formula & symmetry & system & functional & remark & result & experiment \\
\hline
hexagonal GaN & - & Li–Sn defect pair (Li_Ga–Sn_Ga) & HSE06 & - & net spin moment (charge 0) 1 μB; net spin moment (charge -1) 0 μB & - \\
Ba6Sr5Mg & Immm & - & r2SCAN & - & magnetisation 0.007 T; spin polarisation at Fermi level -2 % & - \\
SrRhPF & P4/nmm & - & r2SCAN & - & net moment 0.1 μB/atom & - \\
Ca2PbH & P4/nmm & - & LDA & - & net moment 0.0 μB/atom & - \\
Tl2SrCaCl6 & R3 & - & r2SCAN+rVV10 & - & energy of formation -2.2 eV/atom & - \\
Ba2SrPt2 & C2/m & - & r2SCAN & - & resistivity times mean free path along worst axis 44.1 ×10⁻¹⁶ Ω m² & - \\
Mn2Al3Si2 & Cm & - & r2SCAN & - & elastic constant (C44) 77.4 GPa; elastic constant (C55) 118 GPa; elastic constant (C66) 124 GPa; elastic constant (C15) 0.3 GPa; elastic constant (C25) 8.8 GPa; elastic constant (C35) -16.2 GPa & - \\
Cs3OsS4 & I4/mmm & - & HSE06 & doubtful & computed band gap 0.4 eV & - \\
CsNaS & P4/nmm & holes & HSE06 with spin–orbit coupling & - & Seebeck coefficient at 600 K (doping 1e+18 per cm³) 734 μV/K; Seebeck coefficient at 600 K (doping 1e+19 per cm³) 536 μV/K; Seebeck coefficient at 600 K (doping 1e+20 per cm³) 344 μV/K; Seebeck coefficient at 600 K (doping 1e+21 per cm³) 187 μV/K & - \\
C14H21NO3 & P21 & - & r2SCAN+rVV10 & - & computed band gap 3.8 eV & - \\
Ni2FeAsO6 & R3 & T/K = 300 & r2SCAN+U & - & median free path (heat carriers) 63 nm; median speed (heat carriers) 3.9 km/s; median lifetime (heat carriers) 14 ps & - \\
Ta3N5 & Cmcm & - & PET-OMat-S (machine-learned potential) & - & energy of formation -1.1 eV/atom & formation enthalpy = -849.8 kJ/mol, or -1.101 eV/atom (powder, high-temperature oxide melt drop solution calorimetry) \\